bcc Mo: calculated and measured properties

Plasma energy
- calculated, DFT-PBE: 8.552 eV
- calculated, PW91: 8.571 eV
- calculated, RPBE: 8.405 eV
- calculated, r2SCAN, from the optical spectrum: 8.67 eV
- calculated, DFT (LDA): 9.066 eV
- calculated, optB86b-vdW: 8.748 eV
- calculated, LDA+SOC: 8.424 eV
- calculated, WC: 8.745 eV
- calculated, SCAN: 8.777 eV
- calculated, DFT (r2SCAN): 8.67 eV
- calculated, LAK: 8.082 eV
- calculated, DFT-PBEsol: 8.838 eV
- calculated, revTPSS: 8.633 eV
- calculated, LDA (VWN): 8.693 eV
- expt.: 7.5 eV
- expt.: 7.2 eV (295 K, Drude fit)

Poisson's ratio
- calculated, RPBE: 0.3
- calculated, MACE-MPA-0 (machine-learned potential): 0.341
- calculated, OFR2: 0.305
- calculated, HSEsol: 0.29
- calculated, DFT (r2SCAN): 0.3
- calculated, WC: 0.305
- calculated, DFT-PBE: 0.302
- calculated, vdW-DF3-opt2: 0.305
- calculated, r2SCAN+rVV10: 0.298
- calculated, hybrid DFT (HSE06): 0.286
- calculated, DFT-PBEsol: 0.305
- calculated, DFT (LDA): 0.309
- calculated, SevenNet-l3i5 (machine-learned potential): 0.442
- calculated, rVV10: 0.297
- expt.: 0.293 (fiber)
- expt.: 0.321 (bcc, 293 K)

Grüneisen parameter at 300 K
- calculated, DFT (r2SCAN): 1.628
- calculated, DFT-PBE: 1.702
- calculated, DFT-PBEsol: 1.644
- calculated, DFT (LDA): 1.613
- calculated, PET-OMAD-S (machine-learned potential): 1.686
- expt.: 1.57 (293 K, from expansion)
- expt.: 1.58 (at normal volume (V/V0 = 1))

Entropy at 300 K
- calculated, DFT (LDA): 28.59 J/(K mol Mo)
- calculated, DFT-PBEsol: 28.79 J/(K mol Mo)
- calculated, DFT (r2SCAN): 28.55 J/(K mol Mo)
- calculated, PET-OMAD-S (machine-learned potential): 29.01 J/(K mol Mo)
- calculated, DFT-PBE: 29.54 J/(K mol Mo)
- expt.: 28.56 J/(mol K) (standard entropy, 298 K)
- expt.: 28.7 J/(mol K) (standard entropy, 298 K)
- expt.: 28.66 J/(mol K) (standard entropy, 298 K)

C12
- calculated, rVV10: 156 GPa
- calculated, PET-OMAD-S (machine-learned potential): 175.3 GPa
- calculated, DFT (LDA): 182.7 GPa
- calculated, DFT-PBEsol: 173.3 GPa
- calculated, PBE+D3(BJ)-ATM+SOC: 169.1 GPa
- calculated, hybrid DFT (HSE06): 165.3 GPa
- calculated, DFT (r2SCAN): 164.1 GPa
- calculated, revPBE+D3: 174 GPa
- calculated, B3LYP: 157 GPa
- calculated, HSE06+D3: 176 GPa
- calculated, DFT-PBE: 159.3 GPa
- calculated, r2SCAN+rVV10: 167.1 GPa
- calculated, SCAN: 159.7 GPa
- calculated, optB88-vdW: 164 GPa
- expt.: 163 GPa (body-centered cubic, quoted earlier experiment)
- expt.: 173 GPa (bcc)
- expt.: 176 GPa (single crystal, 293 K, ultrasonic)

Longitudinal speed of sound
- calculated, SCAN: 6.602 km/s
- calculated, DFT-PBEsol: 6.579 km/s
- calculated, MACE-MPA-0 (machine-learned potential): 6.67 km/s
- calculated, DFT-PBE: 6.438 km/s
- calculated, RPBE: 6.38 km/s
- calculated, vdW-DF2: 6.19 km/s
- calculated, hybrid DFT (HSE06): 6.788 km/s
- calculated, revPBE+D3: 6.66 km/s
- calculated, DFT (LDA): 6.616 km/s
- calculated, DFT (r2SCAN): 6.591 km/s
- calculated, rVV10: 6.47 km/s
- calculated, rev-vdW-DF2: 6.486 km/s
- calculated, SG4: 6.581 km/s
- calculated, EAM (force field): 6.465 km/s
- expt.: 6.25 km/s (polycrystal, 295 K)
- expt.: 6.29 km/s (293 K)
- expt.: 6213 m/s, or 6.213 km/s